Calculated properties

As measured, BaHo2Te4 (Pnma) has a volume of 34.70 Å³/atom (diffraction). According to r2SCAN+rVV10, BaHo2Te4 (Pnma) has a mean atomic volume of 34.8 Å3/atom.
According to GGA-PBEsol, AlP (P42/mnm) (+3% biaxial strain in the (100) plane) has a mean atomic volume of 21.9 Å3/atom.
According to r2SCAN+U, Fe₂O₂(SO₄) (I4/mcm) has a mean atomic volume of 13.6 Å3/atom.
At the HSE06+D3 level, C₁₂Cl₈N₄S₂ (C2/m) (at a pressure of 3 GPa) shows a mean atomic volume of 14.9 Å3/atom.